Calculated properties

Task: estimate the r2SCAN+rVV10 result for gamma-Sr2GeSe4.
Answer: isochoric heat capacity (50 K) 74.2 J/(mol K), isochoric heat capacity (100 K) 126.7 J/(mol K), isochoric heat capacity (200 K) 158.9 J/(mol K), isochoric heat capacity (298 K) 167.3 J/(mol K), isochoric heat capacity (600 K) 172.9 J/(mol K) and isochoric heat capacity (1000 K) 173.6 J/(mol K)

Q: What does DFT-r2SCAN give for V2CuBaNa2O8 (space group C2/c, No. 15)?
A: The isochoric heat capacity (50 K) is 56 J/(mol K), the isochoric heat capacity (100 K) is 137 J/(mol K), the isochoric heat capacity (200 K) is 227 J/(mol K), the isochoric heat capacity (298 K) is 270 J/(mol K), the isochoric heat capacity (600 K) is 322 J/(mol K) and the isochoric heat capacity (1000 K) is 339 J/(mol K).

When ZnGeP2 (I-42d) is measured, the heat capacity is 78.4 J/(mol K) (single crystal).
Task: estimate the DFT-r2SCAN result for ZnGeP2 (space group P-4m2, No. 115).
Answer: isochoric heat capacity (50 K) 18.8 J/(mol K), isochoric heat capacity (100 K) 44.4 J/(mol K), isochoric heat capacity (200 K) 75.6 J/(mol K), isochoric heat capacity (298 K) 87.2 J/(mol K), isochoric heat capacity (600 K) 96.4 J/(mol K) and isochoric heat capacity (1000 K) 98.4 J/(mol K)

Task: estimate the r2SCAN+U result for CsMnCl3·2H2O (space group Pcca, No. 54).
Answer: isochoric heat capacity (50 K) 68 J/(mol K), isochoric heat capacity (100 K) 122 J/(mol K), isochoric heat capacity (200 K) 168 J/(mol K), isochoric heat capacity (298 K) 191 J/(mol K), isochoric heat capacity (600 K) 220 J/(mol K) and isochoric heat capacity (1000 K) 236 J/(mol K)

Task: estimate the r2SCAN+U result for In2MnF8 (space group C2/m, No. 12).
Answer: isochoric heat capacity (50 K) 52 J/(mol K), isochoric heat capacity (100 K) 121 J/(mol K), isochoric heat capacity (200 K) 202 J/(mol K), isochoric heat capacity (298 K) 235 J/(mol K), isochoric heat capacity (600 K) 263 J/(mol K) and isochoric heat capacity (1000 K) 271 J/(mol K)

Task: estimate the DFT-r2SCAN result for SrZn(OH)4·H2O (space group P-1).
Answer: isochoric heat capacity (50 K) 36 J/(mol K), isochoric heat capacity (100 K) 84 J/(mol K), isochoric heat capacity (200 K) 148 J/(mol K), isochoric heat capacity (298 K) 187 J/(mol K), isochoric heat capacity (600 K) 240 J/(mol K) and isochoric heat capacity (1000 K) 269 J/(mol K)

Task: estimate the DFT-r2SCAN result for W2Gd2O9 (space group P-1, No. 2).
Answer: isochoric heat capacity (50 K) 48 J/(mol K), isochoric heat capacity (100 K) 114 J/(mol K), isochoric heat capacity (200 K) 198 J/(mol K), isochoric heat capacity (298 K) 244 J/(mol K), isochoric heat capacity (600 K) 298 J/(mol K) and isochoric heat capacity (1000 K) 313 J/(mol K)

Q: What does r2SCAN+rVV10 give for In2VTe4 (space group P-3m1)?
A: The isochoric heat capacity (50 K) is 80.5 J/(mol K), the isochoric heat capacity (100 K) is 133.7 J/(mol K), the isochoric heat capacity (200 K) is 162.4 J/(mol K), the isochoric heat capacity (298 K) is 168.7 J/(mol K), the isochoric heat capacity (600 K) is 172.9 J/(mol K) and the isochoric heat capacity (1000 K) is 174.3 J/(mol K).

In experiments on MgTiO3 (R-3), the heat capacity is 91.9 J/(mol K) (298 K).
Q: What does DFT-r2SCAN give for geikielite (MgTiO3) (space group R-3)?
A: The isochoric heat capacity (50 K) is 5.0 J/(mol K), the isochoric heat capacity (100 K) is 25.5 J/(mol K), the isochoric heat capacity (200 K) is 67.5 J/(mol K), the isochoric heat capacity (298 K) is 90.5 J/(mol K), the isochoric heat capacity (600 K) is 114.0 J/(mol K) and the isochoric heat capacity (1000 K) is 120.5 J/(mol K).

Q: What does DFT-r2SCAN give for Ti2Mg3O7 (space group Cmc21, No. 36)?
A: The isochoric heat capacity (50 K) is 17 J/(mol K), the isochoric heat capacity (100 K) is 71 J/(mol K), the isochoric heat capacity (200 K) is 169 J/(mol K), the isochoric heat capacity (298 K) is 222 J/(mol K), the isochoric heat capacity (600 K) is 276 J/(mol K) and the isochoric heat capacity (1000 K) is 290 J/(mol K).

Task: estimate the DFT-r2SCAN result for Mg4Sb2O9 (space group P-3c1, No. 165).
Answer: isochoric heat capacity (50 K) 18 J/(mol K), isochoric heat capacity (100 K) 78 J/(mol K), isochoric heat capacity (200 K) 201 J/(mol K), isochoric heat capacity (298 K) 272 J/(mol K), isochoric heat capacity (600 K) 342 J/(mol K) and isochoric heat capacity (1000 K) 362 J/(mol K)

Q: What does DFT-r2SCAN give for Sc2Ca2Si2O (space group I4/mmm, No. 139)?
A: The isochoric heat capacity (50 K) is 24.5 J/(mol K), the isochoric heat capacity (100 K) is 81.9 J/(mol K), the isochoric heat capacity (200 K) is 137.2 J/(mol K), the isochoric heat capacity (298 K) is 155.4 J/(mol K), the isochoric heat capacity (600 K) is 169.4 J/(mol K) and the isochoric heat capacity (1000 K) is 172.9 J/(mol K).

When Ga2Ru (Fddd) is measured, the heat capacity is 72.15 J/(mol K) (polycrystal, 300 K, laser flash).
Q: What does DFT-r2SCAN give for Ga2Ru (space group Fddd, No. 70)?
A: The isochoric heat capacity (50 K) is 15.9 J/(mol K), the isochoric heat capacity (100 K) is 44.1 J/(mol K), the isochoric heat capacity (200 K) is 64.5 J/(mol K), the isochoric heat capacity (298 K) is 69.9 J/(mol K), the isochoric heat capacity (600 K) is 73.5 J/(mol K) and the isochoric heat capacity (1000 K) is 74.4 J/(mol K).

Q: What does r2SCAN+rVV10 give for Ca6N2Te3 (space group R-3c, No. 167)?
A: The isochoric heat capacity (50 K) is 76 J/(mol K), the isochoric heat capacity (100 K) is 158 J/(mol K), the isochoric heat capacity (200 K) is 227 J/(mol K), the isochoric heat capacity (298 K) is 250 J/(mol K), the isochoric heat capacity (600 K) is 267 J/(mol K) and the isochoric heat capacity (1000 K) is 272 J/(mol K).

Q: What does r2SCAN+U give for Ti2S3O12 (space group P-1, No. 2)?
A: The isochoric heat capacity (50 K) is 49 J/(mol K), the isochoric heat capacity (100 K) is 117 J/(mol K), the isochoric heat capacity (200 K) is 209 J/(mol K), the isochoric heat capacity (298 K) is 269 J/(mol K), the isochoric heat capacity (600 K) is 360 J/(mol K) and the isochoric heat capacity (1000 K) is 396 J/(mol K).

Q: What does DFT-r2SCAN give for PtTiSi (space group Pnma, No. 62)?
A: The isochoric heat capacity (50 K) is 14.4 J/(mol K), the isochoric heat capacity (100 K) is 36.0 J/(mol K), the isochoric heat capacity (200 K) is 58.2 J/(mol K), the isochoric heat capacity (298 K) is 66.3 J/(mol K), the isochoric heat capacity (600 K) is 72.6 J/(mol K) and the isochoric heat capacity (1000 K) is 74.1 J/(mol K).

Q: What does DFT-r2SCAN give for ZnCaSi2N4 (space group I-4, No. 82)?
A: The isochoric heat capacity (50 K) is 15.2 J/(mol K), the isochoric heat capacity (100 K) is 44.8 J/(mol K), the isochoric heat capacity (200 K) is 95.2 J/(mol K), the isochoric heat capacity (298 K) is 129.6 J/(mol K), the isochoric heat capacity (600 K) is 174.4 J/(mol K) and the isochoric heat capacity (1000 K) is 189.6 J/(mol K).

Task: estimate the DFT-r2SCAN result for W2O11P2 (space group Pnma, No. 62).
Answer: isochoric heat capacity (50 K) 39 J/(mol K), isochoric heat capacity (100 K) 99 J/(mol K), isochoric heat capacity (200 K) 189 J/(mol K), isochoric heat capacity (298 K) 244 J/(mol K), isochoric heat capacity (600 K) 322 J/(mol K) and isochoric heat capacity (1000 K) 352 J/(mol K)

Q: What does r2SCAN+rVV10 give for CH4N3Rb (space group Pnma, No. 62)?
A: The isochoric heat capacity (50 K) is 31.5 J/(mol K), the isochoric heat capacity (100 K) is 55.8 J/(mol K), the isochoric heat capacity (200 K) is 79.2 J/(mol K), the isochoric heat capacity (298 K) is 100.8 J/(mol K), the isochoric heat capacity (600 K) is 147.6 J/(mol K) and the isochoric heat capacity (1000 K) is 177.3 J/(mol K).

Task: estimate the DFT-r2SCAN result for ZnAl2S4 (space group Fd-3m).
Answer: isochoric heat capacity (50 K) 20.3 J/(mol K), isochoric heat capacity (100 K) 68.6 J/(mol K), isochoric heat capacity (200 K) 128.8 J/(mol K), isochoric heat capacity (298 K) 151.2 J/(mol K), isochoric heat capacity (600 K) 168.0 J/(mol K) and isochoric heat capacity (1000 K) 172.2 J/(mol K)

Q: What does r2SCAN+rVV10 give for ZnNa2Br4 (space group Pnma, No. 62)?
A: The isochoric heat capacity (50 K) is 82.6 J/(mol K), the isochoric heat capacity (100 K) is 133.7 J/(mol K), the isochoric heat capacity (200 K) is 162.4 J/(mol K), the isochoric heat capacity (298 K) is 168.7 J/(mol K), the isochoric heat capacity (600 K) is 172.9 J/(mol K) and the isochoric heat capacity (1000 K) is 174.3 J/(mol K).

Q: What does DFT-r2SCAN give for ZnAg2GeS4 (space group Pmn21, No. 31)?
A: The isochoric heat capacity (50 K) is 65.6 J/(mol K), the isochoric heat capacity (100 K) is 115.2 J/(mol K), the isochoric heat capacity (200 K) is 165.6 J/(mol K), the isochoric heat capacity (298 K) is 182.4 J/(mol K), the isochoric heat capacity (600 K) is 195.2 J/(mol K) and the isochoric heat capacity (1000 K) is 197.6 J/(mol K).

Task: estimate the DFT-r2SCAN result for Ti3C2N (space group Immm, No. 71).
Answer: isochoric heat capacity (50 K) 3.6 J/(mol K), isochoric heat capacity (100 K) 25.2 J/(mol K), isochoric heat capacity (200 K) 73.8 J/(mol K), isochoric heat capacity (298 K) 103.8 J/(mol K), isochoric heat capacity (600 K) 135.6 J/(mol K) and isochoric heat capacity (1000 K) 144.0 J/(mol K)

Task: estimate the r2SCAN+rVV10 result for La2SrTe4 (space group I-42d, No. 122).
Answer: isochoric heat capacity (50 K) 95.9 J/(mol K), isochoric heat capacity (100 K) 147.7 J/(mol K), isochoric heat capacity (200 K) 167.3 J/(mol K), isochoric heat capacity (298 K) 171.5 J/(mol K), isochoric heat capacity (600 K) 173.6 J/(mol K) and isochoric heat capacity (1000 K) 174.3 J/(mol K)